| compound | space group | case | measured | functional | remark | highest-frequency Γ mode without LO–TO splitting [cm^-1] |
|---|---|---|---|---|---|---|
| W3TiSi8 | Immm | - | - | PET-OMat-S (machine-learned potential) | without LO-TO splitting | 404 |
| NaNbS2 | P63/mmc | -1% uniaxial strain along [0001] | - | GGA-PBEsol | without LO-TO splitting | 421 |
| RbLiSiO3 | Cc | - | - | r²SCAN | without LO-TO splitting | 1029 |
| AlB2-type hafnium diboride | P6/mmm | at 7.5 GPa | - | PET-MAD-S 1.6 (machine-learned potential) | without LO-TO splitting | 822 |
| GaBP2 | R3m | - | - | GGA-PBEsol | without LO-TO splitting | 723 |
| fluorite-type titanium(II) hydride | - | - | - | GGA-PBEsol | without LO-TO splitting | 1313 |
| lithium metaantimonate (LiSbO3) | R3c | - | - | r²SCAN | without LO-TO splitting | 794 |
| Ba2CaCl6 | P-62m | - | - | r²SCAN | without LO-TO splitting | 237 |
| strontium boride (SrB6) | Pm-3m | - | - | GGA-PBEsol | without LO-TO splitting | 1239 |
| lithium tetrahydridoberyllate (Li2BeH4) | Fd-3m | - | - | r²SCAN | without LO-TO splitting | 1634 |
| hcp Cd | P63/mmc | at 3 GPa | - | r²SCAN | without LO-TO splitting | 123 |
| LiGa3 | Pm-3m | - | - | PET-OMAD-S (machine-learned potential) | without LO-TO splitting | 329 |
| Ga2AlSb3 | P3m1 | - | - | PET-OMAD-S (machine-learned potential) | without LO-TO splitting | 316 |
| rock-salt strontium monoxide | - | - | highest zone-centre phonon 224.2 cm⁻¹ (TO mode) | GGA-PBEsol | without LO-TO splitting | 206 |
| CoCuAl2 | Fm-3m | - | - | EAM (force field) | without LO-TO splitting | 274 |
| cubic Laves phase ZrV2 | - | on the lattice of ZrMo2 | - | PET-OMat-S (machine-learned potential) | without LO-TO splitting | 179 |
| Hf2TiCN2 | P3m1 | - | - | PET-OMat-S (machine-learned potential) | without LO-TO splitting | 616 |
| MgLi2O2 | P-3m1 | - | - | PBE+D3(BJ) | without LO-TO splitting | 622 |
| AlB2-type yttrium diboride | P6/mmm | - | - | PET-OMAD-S (machine-learned potential) | without LO-TO splitting | 619 |
| cuprite (red copper oxide) | - | at 8 GPa | Cu2O (cuprite, Pn-3m) at ambient pressure: highest zone-centre phonon 605 cm⁻¹ (single crystal, infrared reflectance with Kramers-Kronig transformation) | GGA-PBEsol | without LO-TO splitting | 714 |
| HfZrSe4 | C2/m | - | - | vdW-DF-cx | without LO-TO splitting | 237 |
| Hf2TiTaN4 | I-4m2 | - | - | PET-MAD-S 1.6 (machine-learned potential) | without LO-TO splitting | 543 |
| NaCl-type lithium bromide | - | - | LiBr (Fm-3m): highest zone-centre phonon 171 cm⁻¹ (film, 295 K, far-infrared transmission minimum) | GGA-PBE | without LO-TO splitting | 142 |
| CaCuSe2 | P4/mmm | - | - | GGA-PBEsol | without LO-TO splitting | 246 |
| half-Heusler YNiSb | - | +1.5% uniaxial strain along [001] | - | GGA-PBEsol | without LO-TO splitting | 202 |
| rutile GeO2 | P42/mnm | - | highest zone-centre phonon 870 cm⁻¹ (rutile, single crystal, B2g, Raman) | r²SCAN | without LO-TO splitting | 855 |
| hexagonal InGaO3 | - | -0.8% uniaxial strain along [0001] | - | PET-OMat-S (machine-learned potential) | without LO-TO splitting | 637 |
| Cs2K8U5O20 | I4/mmm | - | - | r²SCAN+rVV10 | without LO-TO splitting | 785 |
| TiPt2 | Cmmm | - | - | GGA-PBEsol | without LO-TO splitting | 279 |
| zinc monoxide (ZnO) | - | +2.4% biaxial strain in the (0001) plane | unstrained ZnO (P63mc): highest zone-centre phonon 551.7 cm⁻¹ (single crystal, 10 K, inelastic neutron scattering) | GGA-PBEsol | without LO-TO splitting | 509 |
| HfTi2CN2 | P-3m1 | - | - | r²SCAN | without LO-TO splitting | 619 |
| ZrRuNb2N4 | P-6m2 | - | - | r²SCAN | without LO-TO splitting | 640 |